First-principles data

Experimentally, AgNCO (P21/m) has a volume of 14.89 Å³/atom (diffraction). When AgNCO (P21/m, monoclinic) is calculated with r²SCAN+D3(BJ), the average volume per atom is 14 Å³ per atom.